DFT results

| Formula | Symmetry | Case | Theory | Remark | Result | expt. |
|---|---|---|---|---|---|---|
| P2NHF4 | P21/c | - | r2SCAN+rVV10 | - | energy separation ΔE to the next valence band 0.00 eV | - |
| a-In₂O₃-ZnO-HfO₂-SnO₂ (20 mol% ZnO, 15.4 mol% HfO₂ and 10.8 mol% SnO₂, balance In₂O₃) | - | - | r2SCAN+rVV10 | a learned potential made the glass | ρ 7.082 g/cm^3; modulus of elasticity 112.868 GPa; mean cationic coordination number ⟨CN⟩ 5.646; mean bond length ⟨d⟩ 2.138 angstrom; E_form -1.986 eV atom⁻¹ | - |
| FeO₂₄P₆Sn₂Ti₃ | P1, #1 | - | r2SCAN+U | - | electron DOS mass mde 23 m0; 300 K effective density of conduction-band states NC 2.7e+21 cm⁻³; gap to the next-higher conduction band in the same spin channel 0.00 eV; spin splitting between the conduction band edges 0.02 eV; density of states effective mass of holes 12 m0; valence band effective density of states Nv at 300 K 1e+21 cm⁻³ | - |
| shandite-type Pb₂Pd₃S₂ | - | - | r²SCAN | - | bulk modulus B 67 GPa | - |
| Ca5AgO6 | C2/m | (111) surface, ending in Ca2O2 over CaAgO2, from the bulk band edges | r²SCAN | - | CBM depth below vacuum 3.0 eV | - |
| NaGe2N3 | Cmc21 | at 300 K | r²SCAN | - | median free path ℓ of the phonons that carry heat 170 nm; median group velocity of heat-carrying phonons 3.8 km/s; median τ of heat-carrying phonons 40 ps | - |
| cubic MgSe(100) on a tetragonal MgAs₄(100) substrate, lattice match 2 | - | - | r2SCAN+rVV10 | - | work of separation 0.330 J/m^2; shortest nearest-neighbor distance across the interface 2.71 angstrom; interface dipole potential step ΔV 0.0617 eV | - |
| Cs₂MgTe₄Ti | I4̄2m, #121 | - | r²SCAN | - | harmonic mean of the directional hole effective masses 1.235 m0 | - |
| Ga₅Gd₃O₁₂ | Ia3̄d, #230 | - | GGA-PBEsol | - | computed Eg 3.2 eV | band gap 5.66 eV (single crystal, spectroscopic ellipsometry and transmittance) |
| Mn₂Si | Immm, #71 | - | r²SCAN | - | elastic stiffness C44 92.4 GPa; elastic stiffness C55 43.6 GPa; elastic stiffness C66 63.2 GPa | - |
| ordered Mg₀.₈₇₅Cd₀.₀₆₂₅Zn₀.₀₆₂₅O | P4/mmm, #123 | T/K = 300 | r²SCAN | - | frequency ω at which the normalized cumulative κL of 100 nm grains reaches 50% 142 1/cm; frequency ω at which the normalized cumulative κL of 100 nm grains reaches 90% 354 1/cm | - |
| Co₃Li₃MnO₈ | C2/m, #12 | - | r2SCAN+U | - | average Bader volume of Li 2.9 Å3; average Bader volume of Co 7.1 Å3; average Bader volume of Mn 6.6 Å3; average Bader volume of O 11.6 Å3 | - |
| Ge₂IrLa₈ | C2/m, #12 | - | r²SCAN | - | intraband plasma frequency 1.46 eV; root-mean-square Fermi velocity 1.84 ×10⁵ m/s; product of electrical resistivity ρ and carrier mean free path λ 46.6 ×10⁻¹⁶ Ω m²; ħω_p,min 1.05 eV; ħω_p (max) 1.83 eV; best-axis ρλ 31.9 ×10⁻¹⁶ Ω m² | - |
| Ag₄NiSc₅ | P4/mmm, #123 | - | r²SCAN | - | shear modulus 34.3 GPa; modulus of elasticity 91.7 GPa; Poisson's ratio σ 0.34; mass density 6.24 g/cm^3; inverse volume compressibility 93.4 GPa; universal anisotropy index A^U 0.41 | - |
| CrFO | P2₁/m, #11 | - | r2SCAN+U shifted to the HSE06 gap | - | optical absorption edge at 1 μm⁻¹ (direct transitions only) 3.60 eV; computed energy difference ΔE (absorption onset minus band gap) 0.12 eV; optical absorption edge at 10 μm⁻¹ (direct transitions only) 4.28 eV; direct absorption coefficient at 589 nm 0.00 per μm; ideal solar cell efficiency for a 0.5 μm thick absorber with direct absorption only 0.9 % | - |
| antiperovskite Ti₃AlC(100) on a tetragonal BaWO₄(001) substrate | - | - | r2SCAN+rVV10 | this method failed a lab check: work of separation | work of separation 2.21 J/m^2 | - |